Computed values

AuCu3-type In₃Y by r²SCAN (remark: metallic, and in good metals electrons carry most of the heat) -> electronic thermal conductivity from the Wiedemann–Franz law at room temperature 55 W/(m K), K/G 2.35, compressional wave velocity 3.60 km s⁻¹, shear sound velocity 1.88 km s⁻¹, average acoustic velocity 2.10 km s⁻¹, Debye temperature θD 215 K, κph,min 0.48 W/(m K)
TaVGe4 (C2/m) by r²SCAN -> abs(CQ) for V 1.55 MHz, highest-frequency V NQR line 0.300 MHz
IrLaSi (#14) by r²SCAN -> Vzz at the La nucleus -3.52 ×10²¹ V/m², quadrupole asymmetry parameter for lanthanum 0.97, abs(CQ) for La 17.5 MHz, highest-frequency La NQR line 3.38 MHz, Vzz at the Si nucleus -4.49 ×10²¹ V/m², quadrupole asymmetry parameter for silicon 0.84
MoP (Pnma) by PBEsol -> volume per atom 14.2 Å^3/atom [lab value: MoP (P-6m2): volume 14.35 Å³/atom (diffraction)]
Bi₂AuCuMg₂ (#6) by r²SCAN -> number of 6p electrons per bismuth atom in filled states 4.2, barycentre of the filled part of the Bi 6p band referenced to the Fermi energy -3.43 eV
La₂Mg₃Ca (#123) by MACE-MPA-0 (machine-learned potential) (remark: without LO-TO splitting) -> highest optical phonon frequency at Γ 201 cm⁻¹
CuC4N2H4Cl2 (C2/m) by r2SCAN+rVV10 -> calculated 1L band gap 1.42 eV, calculated Eg,dir (monolayer) 1.45 eV
Ni₃CoY₂ (#166) by r²SCAN -> number of 4d electrons per yttrium atom in filled states 2.4, barycentre of the filled part of the Y 4d band referenced to the Fermi energy -2.48 eV, number of 3d electrons per nickel atom in filled states 8.8, barycentre of the filled part of the Ni 3d band referenced to the Fermi energy -1.98 eV, number of 3d electrons per cobalt atom in filled states 7.8, barycentre of the filled part of the Co 3d band referenced to the Fermi energy -2.01 eV
Mg₃CaCs₄F₁₂ (#166) by r²SCAN -> energy spacing of the two uppermost valence bands 0.00 eV
yttrium(III) telluride (Y₂Te₃) (#148) by r2SCAN+rVV10 -> elastic modulus c15 0.1 GPa
TiCaNa₂O₄ (#121) by r²SCAN -> abs(CQ) for Ca 4.85 MHz, highest-frequency Ca NQR line 1.04 MHz, Vzz at the Ti nucleus 0.70 ×10²¹ V/m², quadrupole asymmetry parameter for titanium 0.00, abs(CQ) for Ti 4.21 MHz, highest-frequency Ti NQR line 0.901 MHz
ZrCoNiAl (F-43m) by r²SCAN -> wavelength at the reflectance minimum 460 nm, reflectivity at the dip 38 %
Ba2HgF6 (P-3m1) by r2SCAN0 (remark: without LO-TO splitting) -> highest optical phonon frequency at Γ 449 cm⁻¹
Pd₈TiMg₂ (#12) by r²SCAN -> abs(CQ) for Ti 5.69 MHz, highest-frequency Ti NQR line 1.21 MHz
CuPdLa₂Si₂ (#187) by r²SCAN -> number of 3d electrons per copper atom in filled states 9.7, barycentre of the filled part of the Cu 3d band referenced to the Fermi energy -3.11 eV, number of 3p electrons per silicon atom in filled states 3.2, barycentre of the filled part of the Si 3p band referenced to the Fermi energy -2.05 eV
Al₆GaP₂As₅ (#44) by PET-OMAD-S (machine-learned potential) -> volume per atom 22.1 Å^3/atom